Formula, Space group, Functional, Result, experiment
Li2TlBiBr6, #148, r²SCAN+rVV10, shear modulus 7.8 GPa; Young's modulus 20.2 GPa; Poisson ratio 0.29; density 4.63 g/cm³; hydrostatic bulk modulus 15.6 GPa; universal anisotropy index 0.88, -
Ca(VO)2(PO4)2·4H2O, P1, r²SCAN+U, shear modulus 39.6 GPa; Young's modulus 102 GPa; Poisson ratio 0.29; density 2.86 g/cm³; hydrostatic bulk modulus 79.5 GPa; universal anisotropy index 1.4, -
Ti3TaSn2, #164, r2SCAN, shear modulus 56.9 GPa; Young's modulus 149 GPa; Poisson ratio 0.31; density 8.55 g/cm³; hydrostatic bulk modulus 128 GPa; universal anisotropy index 0.55, -
Ag2SiS3, #14, r2SCAN, shear modulus 13.8 GPa; Young's modulus 37.3 GPa; Poisson ratio 0.35; density 4.38 g/cm³; hydrostatic bulk modulus 41.3 GPa; universal anisotropy index 0.19, "density = 4.3988 g/cm³ (monoclinic, calculated from X-ray cell)"
LaPd4Te2, #136, r2SCAN, shear modulus 30.9 GPa; Young's modulus 84.9 GPa; Poisson ratio 0.38; density 9.59 g/cm³; hydrostatic bulk modulus 113 GPa; universal anisotropy index 0.33, -
Bi3BS6, #36, r2SCAN, shear modulus 14.6 GPa; Young's modulus 40.2 GPa; Poisson ratio 0.38; density 5.91 g/cm³; hydrostatic bulk modulus 51.2 GPa; universal anisotropy index 0.86, -
HfFe7Co16Sn7P, #216, r2SCAN, shear modulus 84 GPa; Young's modulus 219 GPa, -
GdP, Fm-3m, r2SCAN, shear modulus 61.0 GPa; Young's modulus 148 GPa; Poisson ratio 0.21; density 6.60 g/cm³; hydrostatic bulk modulus 85.2 GPa; universal anisotropy index 0.44, density = 6.668 g/cm³ (X-ray)
LaSc4Cu5, P4/mmm, r2SCAN, shear modulus 38.8 GPa; Young's modulus 101 GPa; Poisson ratio 0.30; density 5.83 g/cm³; hydrostatic bulk modulus 85.9 GPa; universal anisotropy index 0.18, -
NiAs-type NiTe, P63/mmc, r2SCAN, shear modulus 35 GPa; Young's modulus 85 GPa, -
alpha-RhBi4, -, r²SCAN+rVV10, shear modulus 15 GPa; Young's modulus 41 GPa, -
Ti2Ni, #227, r2SCAN, shear modulus 51 GPa; Young's modulus 137 GPa, -
C12H12CoS, #5, r²SCAN+rVV10, shear modulus 3.5 GPa; Young's modulus 9.5 GPa; Poisson ratio 0.37; density 1.65 g/cm³; hydrostatic bulk modulus 12.1 GPa; universal anisotropy index 2.6, -
tetragonal molybdenum(IV) oxide, -, r²SCAN+U, shear modulus 99.5 GPa; Young's modulus 263 GPa; Poisson ratio 0.32; density 6.13 g/cm³; hydrostatic bulk modulus 242 GPa; universal anisotropy index 2.1, "MoO2 (tugarinovite, P21/c): density = 6.46 g/cm³"
Na2V(SO4)F3, #2, r²SCAN+U, shear modulus 24.9 GPa; Young's modulus 64.5 GPa; Poisson ratio 0.30; density 3.03 g/cm³; hydrostatic bulk modulus 51.9 GPa; universal anisotropy index 1.2, -
HfNi4Sn, #216, r2SCAN, shear modulus 78.3 GPa; Young's modulus 206 GPa; Poisson ratio 0.32; density 11 g/cm³; hydrostatic bulk modulus 188 GPa; universal anisotropy index 0.20, -
MgPd2Al3, P6/mmm, r2SCAN, shear modulus 58.9 GPa; Young's modulus 151 GPa; Poisson ratio 0.28; density 5.24 g/cm³; hydrostatic bulk modulus 115 GPa; universal anisotropy index 0.09, -
Sc6Rh5Au, #65, r2SCAN, shear modulus 39.8 GPa; Young's modulus 109 GPa; Poisson ratio 0.37; density 7.98 g/cm³; hydrostatic bulk modulus 143 GPa; universal anisotropy index 0.81, -
FeCr2O4, I41/amd, r²SCAN+U, shear modulus 71.6 GPa; Young's modulus 191 GPa; Poisson ratio 0.34; density 5.02 g/cm³; hydrostatic bulk modulus 193 GPa; universal anisotropy index 0.66, "FeCr2O4 (chromite, spinel, Fd-3m): shear modulus = 104.9 GPa (single crystal, 298 K), bulk modulus = 203.3 GPa (single crystal, 298 K, adiabatic); FeCr2O4 (cubic, Fd-3m): density = 5 g/cm³ (298 K)"
Ba4MgAg3, #25, r2SCAN, shear modulus 8.4 GPa; Young's modulus 22.1 GPa; Poisson ratio 0.32; density 4.84 g/cm³; hydrostatic bulk modulus 19.6 GPa; universal anisotropy index 0.49, -
Mn2FeGe3, #65, r2SCAN, shear modulus 83.1 GPa; Young's modulus 205 GPa; Poisson ratio 0.23; density 7.14 g/cm³; hydrostatic bulk modulus 128 GPa; universal anisotropy index 0.26, -
ZnGa2Al3, P-3m1, PBEsol, shear modulus 24 GPa; Young's modulus 65 GPa, -
CrIr8, #139, r2SCAN, shear modulus 227 GPa; Young's modulus 558 GPa; Poisson ratio 0.23; density 20.9 g/cm³; hydrostatic bulk modulus 344 GPa; universal anisotropy index 0.23, -
ZrRu4Ga3, #166, r2SCAN, shear modulus 91.9 GPa; Young's modulus 241 GPa; Poisson ratio 0.31; density 10.1 g/cm³; hydrostatic bulk modulus 215 GPa; universal anisotropy index 0.12, -
Y3SnSe2, #15, r²SCAN+rVV10, shear modulus 45 GPa; Young's modulus 111 GPa, -
CsTeF5, Pnma, r²SCAN+rVV10, shear modulus 7 GPa; Young's modulus 19 GPa, -
BaCu2(AsO4)2, P21/c, r2SCAN, shear modulus 23 GPa; Young's modulus 62 GPa, -
LuNi2 Laves phase, -, r2SCAN, shear modulus 59 GPa; Young's modulus 157 GPa, -
Magnéli phase V5O9, -, r²SCAN+rVV10, shear modulus 98 GPa; Young's modulus 255 GPa, -
AlB2-type CrB2, P6/mmm, r2SCAN, shear modulus 198 GPa; Young's modulus 461 GPa; Poisson ratio 0.16; density 5.21 g/cm³; hydrostatic bulk modulus 222 GPa; universal anisotropy index 0.44, "shear modulus = 175 GPa (single crystal, 300 K, rectangular parallelepiped resonance), Young's modulus = 540 GPa, Poisson's ratio = 0.207 (300 K, Hill average of measured elastic constants), density = 5.15 g/cm³, bulk modulus = 230 GPa (powder, high-pressure X-ray diffraction)"
caesium tetraiodoferrate(III), #14, r²SCAN+U+rVV10, shear modulus 5.2 GPa; Young's modulus 13.5 GPa; Poisson ratio 0.29; density 4.47 g/cm³; hydrostatic bulk modulus 10.8 GPa; universal anisotropy index 0.58, -
Y2PdSn3, Cm, r2SCAN, shear modulus 26.3 GPa; Young's modulus 71.0 GPa; Poisson ratio 0.35; density 7.32 g/cm³; hydrostatic bulk modulus 76.4 GPa; universal anisotropy index 1.8, -